DFT results

In experiments on Ni3P (schreibersite, I-4), the bulk modulus is 195 GPa (298 K, isothermal, 3rd-order Birch-Murnaghan fit, powder and single-crystal data combined, synchrotron XRD compression). Within r2SCAN, Ni3P in Pnma, No. 62 is found to have a bulk modulus of 216 GPa.

In experiments on V2GeC (P63/mmc), the bulk modulus is 165 GPa (MAX phase). Within OFR2, MAX-phase V2GeC is found to have a bulk modulus of 198 GPa.

Within r2SCAN+rVV10, C10H5BrO3 in P-1, No. 2 is found to have a bulk modulus of 15 GPa.

Experiment gives Nb2N3 (Pnma) a bulk modulus of 300 GPa (compression in a diamond anvil cell). Within r2SCAN, Nb2N3 in Pnma, No. 62 is found to have a bulk modulus of 327 GPa.

Within PBEsol, LaYPt2 in Amm2, No. 38 is found to have a bulk modulus of 103 GPa.

Within r2SCAN+rVV10, CdAl3SnAs5 in P21, No. 4 is found to have a bulk modulus of 69 GPa.

Within r2SCAN, AgVAsO6 in C2/c, No. 15 is found to have a bulk modulus of 109 GPa.

SrCrSi4O10 in P4/ncc was studied in r2SCAN, where its bulk modulus equals 99 GPa.